Computed values

- YPd<sub>2</sub>Zn<sub>5</sub> (Immm, no. 71): DFT-r2SCAN energy of formation -0.45 eV per atom
- C15 HfCo<sub>2</sub> (Fd-3m, no. 227): RPBE energy of formation -0.34 eV per atom [measured: formation enthalpy -118 kJ/mol (by direct synthesis calorimetry)]
- Sr<sub>2</sub>Ag<sub>6</sub>InGa (C2/m, no. 12): DFT-r2SCAN energy of formation -0.19 eV per atom
- Hf3Pb (Cmcm): DFT-HSE06 energy of formation -0.03 eV per atom
- Cu<sub>2</sub>PdBr<sub>8</sub> (C2/m, no. 12): r2SCAN+U+rVV10 energy of formation -0.28 eV per atom
- Hf<sub>2</sub>VRu (P4/mmm, no. 123): WC (remark: not the ground state; doubtful: it includes the strain energy of another functional's geometry) energy of formation -0.28 eV per atom
- TiTaSi<sub>2</sub>Sb<sub>2</sub> (P4mm, no. 99): DFT-r2SCAN energy of formation -0.41 eV per atom
- V<sub>2</sub>Co<sub>3</sub>B<sub>2</sub> (Cmmm, no. 65): DFT-r2SCAN energy of formation -0.44 eV per atom
- ZrNbNiP (P2<sub>1</sub>/m, no. 11): r2SCAN+rVV10 energy of formation -0.95 eV per atom
- Li<sub>8</sub>TiO<sub>6</sub> (P6<sub>3</sub>cm, no. 185): DFT-r2SCAN energy of formation -2.33 eV per atom
- MgCdHg<sub>3</sub>O<sub>5</sub> (P1, no. 1): r2SCAN+rVV10 energy of formation -0.97 eV per atom
- Y<sub>2</sub>PtSe<sub>4</sub> (P2<sub>1</sub>/c, no. 14): r2SCAN+rVV10 energy of formation -1.50 eV per atom